With r2SCAN meta-GGA, we obtain for HgFe₂CaAs₂ (P4mm) a density of 6.99 g/cm³, an energy above competing phases of 51 meV/atom, a cohesive energy of 3.37 eV/atom and a states at Fermi level of 0.20 per eV per atom. With r2SCAN meta-GGA, we obtain for Ir₂YP₂ (P-3m1) a density of 10.32 g/cm³, a cohesive energy of 6.10 eV/atom and a states at Fermi level of 0.45 per eV per atom. With r2SCAN meta-GGA, we obtain for Os₅Re₄Zr₃ (P3m1) a density of 16.53 g/cm³, an energy above competing phases of 159 meV/atom, a cohesive energy of 7.52 eV/atom and a states at Fermi level of 0.85 per eV per atom. Calculations on α-manganese(II) sulfide with HSE06 hybrid DFT yield a largest atomic moment of 4.43 μB, a magnetisation of 0.00 T and a lead of parallel spins over the best other order of -73 meV per magnetic atom. Experimentally, it has an ordered moment of 4.54 μB (powder, for Mn, 4.2 K, neutron diffraction). With HSE06 hybrid DFT, we obtain for OsSbTe (P2₁/c) a theoretical band gap of 1.45 eV. Calculations on IrYBa₂O₆ (Fm-3m) with r2SCAN meta-GGA yield a volume of 14.6 Å³ per atom. With DFT (PBEsol), we obtain for sodium lanthanum oxide (R-3m) an elastic constant C33 of 76.70 GPa, an elastic constant C44 of 24.06 GPa, a Poisson's ratio (Hill average) of 0.282, a longitudinal speed of sound in a polycrystal of 4.803 km/s, a transverse speed of sound in a polycrystal of 2.648 km/s and an elastic Debye temperature of 349.5 K. Calculations on MoZnTeO₆ (P2₁2₁2) with r²SCAN+D4 yield a formation energy of -1.71 eV per atom. Calculations on ordered Ba₀.₅Ca₀.₅Nb₂O₄ (P2/c) (no spin) with r2SCAN meta-GGA yield a theoretical least direct gap of 0.94 eV. Calculations on V3NbN4 (Pm-3m) with DFT (PBEsol) yield a density of 6.908 g/cm³, a mean distance to the nearest neighbour of 2.085 Å, a lattice constant a of 4.170 Å and a mean distance from the V site to its 6 nearest neighbours of 2.085 Å. With r²SCAN+rVV10, we obtain for La₄PI₅ (C2/m) a theoretical band gap of 0.00 eV. With HSE06@PBE, we obtain for Al₂Ga₂GeO₈ (Cm) a theoretical widest gap near the Fermi level of 4.911 eV and a theoretical gap between filled and empty levels of 4.911 eV. With PBEsol+DMFT at 600 K, we obtain for MnNi₄Li₃O₈ (C2/m) (double counting: following, kelvin: 600) a magnetic ions' share of the states at the poorer edge of the gap by DMFT, taken as 0 if there is no gap or a wide band sets it of 0.0 %. With r²SCAN+rVV10, we obtain for Y₂O₄ (C2/m) a density of 4.91 g/cm³, an energy above competing phases of 196 meV/atom and a cohesive energy of 6.45 eV/atom. With DFT (PBE), we obtain for AlNa₃As₂ (Ibam) (no spin) a density of 2.74 g/cm³ and a cohesive energy of 2.62 eV/atom. In the lab, AlNa3As2 (orthorhombic, Ibam) shows a density of 2.8 g/cm³ (calculated from lattice parameters, X-ray). Calculations on Ga₅Sc₄Ca (Cmcm) with DFT (PBE) yield a density of 4.44 g/cm³, an energy above competing phases of 21 meV/atom, a cohesive energy of 3.71 eV/atom and a states at Fermi level of 0.86 per eV per atom. With HSE06 hybrid DFT, we obtain for AlZnBaF₇ (I4mm) a theoretical least direct gap of 6.35 eV. Calculations on ordered Sn₀.₅Si₀.₅O₂ (Cmmm) (-0.5% uniaxial strain along [100]) with DFT-LDA yield a theoretical band gap of 2.44 eV. Calculations on SrCaO2 (R-3m) (at 2 GPa) with rigid-ion Morse (force field) (remark: without LO-TO splitting) yield a highest zone-center phonon of 523 cm⁻¹. Calculations on the (11-20) surface plane of wurtzite gallium(III) arsenide (8.0 Å film) with HSE06@PBE yield a theoretical band gap of 1.99 eV. Experimentally, bulk GaAs (cubic, F-43m) has a band gap of 1.42 eV (direct). With r2SCAN meta-GGA, we obtain for thallium niobate (Ima2) a density of 7.50 g/cm³ and a cohesive energy of 5.73 eV/atom. Calculations on a sheet of SnTiSe₄ (P2/m) (1 layer) with optB88-vdW yield a cleavage energy of 0.37 J/m². With PBE force theorem, we obtain for CoFe₃ (P4/mmm) (transition: Curie) a Curie-Weiss temperature by the force theorem of 2056 K, a magnon bandwidth by the force theorem of 970 meV and a spin-wave stiffness by the force theorem of 489 meV Å². Calculations on SnHfGe₂O₈ (Cmm2) with SevenNet-l3i5 (machine-learned potential) yield a volume of 11.2 Å³ per atom.